First-principles data

Hf₂CBi (space group P6₃/mmc, no. 194) was studied in r²SCAN, where its colour CIELAB (L*) equals 78, its colour CIELAB (a*) equals -1, its colour CIELAB (b*) equals 3 and its colour CIELAB (C*) equals 4.
Within r²SCAN, luzonite-type AlGa₃As₄ is found to have a vibrational free energy (50 K) of 36 meV/atom, a vibrational free energy (100 K) of 33 meV/atom, a vibrational free energy (200 K) of 16 meV/atom, a vibrational free energy (298 K) of -11 meV/atom, a vibrational free energy (600 K) of -136 meV/atom and a vibrational free energy (1000 K) of -361 meV/atom.
LuScTe2BrCl (space group Pmm2) was studied in HSE06+D3, where its lowest optical phonon at the zone centre (negative if imaginary) equals 46.80 cm⁻¹.
Within PET-OMAD-S (machine-learned potential), Ag3TlHfS4 (space group P-43m) is found to have a formation energy of -0.57 eV/atom.
Within PBEsol, Ti3Pt2Si (space group P4/mmm) (on the lattice of Ti3Pt2Ga) is found to have a lowest optical phonon at the zone centre (negative if imaginary) of 63.68 cm⁻¹.
La₂O₅Se (space group Pc, no. 7) was studied in r²SCAN, where its elastic constant (C44) equals 29.1 GPa, its elastic constant (C55) equals 36.7 GPa, its elastic constant (C66) equals 24.1 GPa, its elastic constant (C15) equals -9.6 GPa, its elastic constant (C25) equals -6.5 GPa and its elastic constant (C35) equals -10.1 GPa.
Within r²SCAN+rVV10, CdCl2 on GaSe is found to have a binding energy of 10.3 meV/Å², a spacing of 3.50 Å and an interface dipole of -0.0303 eV.
InAgAuPd (space group I4̄m2, no. 119) was studied in PBEsol, where its formation energy equals -0.28 eV/atom.
HfBa₂SeS₃ (space group Immm, no. 71) was studied in r²SCAN+rVV10, where its band centre from the valence band top (filled shells, S 3p) equals -1.67 eV.
SnCoRhTi (110) (space group F4̄3m, no. 216) (4.4 Å thin film) was studied in PBEsol+DMFT (remark: not the ground state), where its largest lasting moment of a d shell in the paramagnet equals 0.170 μB, its largest instantaneous moment of a d shell equals 1.572 μB and its mass enhancement of the quasiparticles equals 1.228.
Be₂SrP₂ (space group I4/mmm, no. 139) was studied in PBEsol, where its lowest optical phonon at the zone centre (negative if imaginary) equals 112.3 cm⁻¹.
Cs6O(AsO4)Br (space group F-43m) was studied in HSE06, where its calculated band gap equals 3.14 eV.
Within r²SCAN, KRb₂As (space group P6₃/mmc, no. 194) (biaxial ε∥ = -0.5%, (0001) plane) is found to have a volume of 40.4 Å³/atom.
Cr₂MnSe₄ (space group C2/m, no. 12) was studied in GW (G0W0@r²SCAN), where its calculated least direct gap equals 1.45 eV, its calculated band gap with spin-orbit coupling equals 1.35 eV, its quasiparticle weight at valence top equals 0.73 and its quasiparticle weight at conduction bottom equals 0.69.
Within r²SCAN, Y2Rh4IrB4 (space group Fmmm) is found to have a reflectance (450 nm) of 46 %, a reflectance (550 nm) of 52 %, a reflectance (633 nm) of 53 % and a reflectance (650 nm) of 53 %.
Within r²SCAN, C54 TiSi₂ (space group Fddd, no. 70) is found to have a volume of 14.0 Å³/atom. In experiments on it, the volume is 14.14 Å³/atom (diffraction).
Within r²SCAN, LaNiCd (space group Cmcm) is found to have a density of 7.65 g/cm³, an energy above competing phases of 20 meV/atom, a cohesive energy of 3.55 eV/atom and a states at Fermi level of 0.65 per eV per atom.
Cu₄Ca₄SbAs₃ (space group I4mm, no. 107) (under 10 GPa) was studied in PET-OMat-S (machine-learned potential) (remark: without LO-TO splitting), where its highest zone-center phonon frequency equals 268 cm-1.
Ta₂Se (space group P4/nmm, no. 129) (-3% equibiaxial strain in (001), other strain components zero) was studied in r²SCAN+D3(BJ), where its mean distance to the nearest neighbour equals 2.672 Å, its shortest distance from Se to its first shell of neighbours equals 2.615 Å and its longest distance from Se to its first shell of neighbours equals 2.888 Å.
Within r²SCAN+rVV10 with HSE06 band edges, an AlB2-type YSi₂(112̄0) contact to MoO₃(100) (remark: this method failed a lab check: a barrier's change between two metals on one substrate) is found to have an electron barrier of 0.08 eV and a hole barrier of 3.12 eV.
WZr₅C₃ (space group P3m1, no. 156) was studied in MACE-MPA-0 (machine-learned potential), where its formation energy equals -0.51 eV/atom.
Nb4FeCo (space group I422) was studied in r²SCAN (remark: The state that began with all its spins parallel has moments of quite other sizes, and lies 21 meV per spin above this order in r2SCAN, which is far less than in the model. So its spins don't follow the model, and none of these values can be relied on), where its Neel temperature equals 479 K, its mean field temperature equals 628 K, its magnon bandwidth equals 515 meV, its fastest magnon speed equals 100 km/s and its slowest magnon speed equals 71 km/s.
Within r²SCAN+U, pyrochlore V₂Lu₂O₇ (space group Fd3̄m, no. 227) is found to have a site moments (V) of 0.84 μB. As measured, V2Lu2O7 (Fd-3m) has an ordered moment of 0.97 μB (powder, for V, 5 K, SQUID saturation moment per V).
Within r²SCAN+rVV10, BiSn₂Te (space group I4₁/amd, no. 141) is found to have an interband ε2 (3 eV) of 6.9 and an interband ε2 (5 eV) of 1.9.
Within HSE06 + SOC, negative charge carriers (e⁻) in Hf₃CeO₈ (space group P1̄, no. 2) (remark: The electrons are so heavy that they may hop rather than move in bands, which the calculation assumes) is found to have a Seebeck coefficient at 600 K (doping 1e+18 per cm³) of -890 μV/K, a Seebeck coefficient at 600 K (doping 1e+19 per cm³) of -692 μV/K, a Seebeck coefficient at 600 K (doping 1e+20 per cm³) of -494 μV/K and a Seebeck coefficient at 600 K (doping 1e+21 per cm³) of -294 μV/K.
Hᵢ in CuPt-ordered In₂AsP (in the growth limit that most favours this defect) was studied in r²SCAN+rVV10 with HSE06 band edges, where its formation energy with Fermi level in mid gap equals 1.45 eV.
Within r²SCAN shifted to the HSE06 gap, AlS (space group Imm2, no. 44) is found to have a calculated onset above band gap of 0.84 eV, an onset of direct absorption at 10 per μm of 3.64 eV, a direct absorption at 589 nm of 0.00 per μm and an efficiency of an ideal solar cell 0.5 μm thick by direct absorption of 2.5 %.
Within r²SCAN, GaAl₂Ir₃Sr₃Ba₃ (space group Cm, no. 8) is found to have a lattice constant a of 7.492 Å, a lattice constant b of 12.98 Å, a lattice constant c of 9.020 Å, a density of 5.420 g/cm³, a mean distance to the nearest neighbour of 2.896 Å and a β of the conventional cell of 106.2 °.
Within LDA, ZnSrSO₅ (space group C2/c, no. 15) is found to have a calculated band gap of 1.51 eV.
Within r²SCAN, Gd₂CBr (space group P6₃/mmc, no. 194) is found to have a plasma frequency of 2.24 eV, a rms Fermi velocity of 4.04 ×10⁵ m/s, a resistivity times mean free path of 42.7 ×10⁻¹⁶ Ω m², a lowest plasma frequency of 1.03 eV, a highest plasma frequency of 2.65 eV and a resistivity times mean free path along best axis of 31.5 ×10⁻¹⁶ Ω m².
Within r²SCAN, VTi₂C₃ (space group P3̄m1, no. 164) is found to have a net magnetic moment of 0.00 μB/atom.
TiRb₂SeS₂ (space group Cmcm, no. 63) was studied in HSE06, where its calculated band gap equals 2.03 eV.